r2SCAN gives MgAgAs-type HfNiSn a cell volume per atom of 18.7 A^3/atom. Measurements on it find a volume of 18.77 Å³/atom (diffraction).

PBEsol predicts that stannite Cu2ZnGeSe4 in I-42m has an elastic stiffness constant C44 of 40.20 GPa, a Poisson's ratio (Hill) of 0.320, a polycrystalline longitudinal elastic wave velocity v_l of 4.375 km/s, a shear sound speed (polycrystalline) of 2.251 km/s and a θ_D from the mean sound velocity of 270.0 K. In the lab, Cu2ZnGeSe4 (I-42m) shows a Debye temperature of 260 K (polycrystal, from elastic constants, from ultrasonic pulse-echo speeds of sound).

r2SCAN gives Mn₁₀Al₁₁Si₉ in P4, no. 75 a ΔH_f of -0.29 eV/atom.

rev-vdW-DF2 predicts that 3R-WS₂ has a shear modulus (VRH average) of 42.08 GPa, a VRH-averaged elastic modulus E of 102.1 GPa, an elastic stiffness constant C11 of 243.6 GPa, an elastic stiffness constant C12 of 54.92 GPa and an elastic stiffness constant C13 of 14.02 GPa. In experiments on WS2 (P63/mmc), the Young's modulus is 302.4 GPa (monolayer).

r2SCAN, from the Fermi surface gives MnPd₂As in Fm-3m, no. 225 an average plasma frequency ω_p of 5.18 eV.

HSE06 predicts that Lu₂SiCl₂ in R-3m, no. 166 has a calculated E_g^dir of 0.88 eV.

PBE gives NaCl-type LiBr (at p = 5 GPa) a bulk modulus B_0 of 46 GPa. Measurements on LiBr (rock salt, Fm-3m) at ambient pressure find a bulk modulus of 23.83 GPa (300 K, isothermal, from single-crystal elastic constants, ultrasonic pulse).

r2SCAN predicts that LiMgPtP in F-43m, no. 216 has a cell volume per atom of 14.2 A^3/atom.